Calculated properties

DFT (r2SCAN) gives ScCo2BSi in I4mm, #107 a lattice constant a of 3.617 angstrom, a lattice constant c of 8.870 angstrom, a theoretical density of 5.775 g/cc and a ⟨d_NN⟩ of 2.214 angstrom. hybrid DFT (HSE06) predicts that Rb2CrF5 in P4/mmm, #123 (+1.5% biaxial strain in the (001) plane) has a lattice constant a of 6.418 angstrom, a lattice constant c of 3.873 angstrom, a theoretical density of 3.309 g/cc, a ⟨d_NN⟩ of 2.179 angstrom, a shortest F–neighbor distance in the first coordination shell of 1.897 angstrom and a longest F–neighbour distance in the first coordination sphere of 1.937 angstrom. DFT (r2SCAN) predicts that Pb3Sn2S3Te2 in Cm, #8 has a lattice constant a of 14.25 angstrom, a b lattice parameter of 4.327 angstrom and a lattice constant c of 11.04 angstrom. DFT (r2SCAN) gives Zn substituting for Ga in Zr3GaN2 in P63/mmc (1 in 6) a lattice constant a of 3.245 angstrom, a lattice constant c of 19.38 angstrom, a mean dopant-site bond length (CN = 12) of 3.077 angstrom and a per-atom volume change ΔV/V_0 of 0.104 %. DFT (r2SCAN) predicts that Co substituting for Cu (6-fold site) in Cu4GaP10 in R3m (1 in 8) has a lattice constant a of 7.077 angstrom, a lattice constant c of 17.55 angstrom, a mean dopant-site bond length (CN = 6) of 2.591 angstrom and a per-atom volume change ΔV/V_0 of 0.471 %. DFT (r2SCAN) predicts that ZrCuSiAs-type LaZnAsO has a lattice constant a of 4.089 angstrom, a lattice constant c of 9.109 angstrom, a theoretical density of 6.439 g/cc, a ⟨d_NN⟩ of 2.469 angstrom and a mean bond length at the La site for 4-fold coordination of 2.379 angstrom. In experiments on it, a = 4.1, c = 9.07 Å. revTPSS gives LaV2Al20 in Fd-3m, #227 a lattice constant a of 14.484 angstrom. When it is measured, a = 14.622 Å (CeCr2Al20-type cubic, powder, 300 K, X-ray diffraction). DFT (r2SCAN) gives a Sn-on-Si substitution (Sn_Si) (4-fold site) in Ce2Si7 in Cmmm, #65 (1 in 28) a lattice constant a of 7.140 angstrom, a b lattice parameter of 9.927 angstrom, a lattice constant c of 4.472 angstrom, a mean dopant-site bond length (CN = 4) of 2.725 angstrom and a per-atom volume change ΔV/V_0 of 2.047 %. DFT (PBEsol) predicts that CMn2 in C2/m (spins parallel) has a lattice constant a of 4.792 angstrom, a b lattice parameter of 2.769 angstrom, a lattice constant c of 4.282 angstrom, a theoretical density of 7.124 g/cc and a ⟨d_NN⟩ of 1.930 angstrom. DFT (r2SCAN) predicts that an I-on-Se substitution (I_Se) in AgCu8Se6 in R-3, #148 (1 in 12) (remark: doubtful: the cells may differ in a second way, such as a distortion that only some of them made, so their differences needn't come from the stated change) has a lattice constant a of 6.838 angstrom, a lattice constant c of 21.16 angstrom, a mean dopant-site bond length (CN = 6) of 2.955 angstrom and a per-atom volume change ΔV/V_0 of 3.796 %. r2SCAN+D3(BJ) predicts that C8H8OS2 in P-1, #2 (+1% biaxial strain in the (001) plane) has a lattice constant a of 6.813 angstrom, a b lattice parameter of 7.909 angstrom, a lattice constant c of 8.059 angstrom, a theoretical density of 1.552 g/cc, a ⟨d_NN⟩ of 1.213 angstrom and a shortest C–neighbor distance in the first coordination shell of 1.088 angstrom. DFT (PBE) predicts that D022 TiAl3 in I4/mmm has a lattice constant a of 3.845 angstrom and a lattice constant c of 8.623 angstrom. Experimentally, TiAl3 (I4/mmm) has a = 3.854, c = 8.584 Å (diffraction).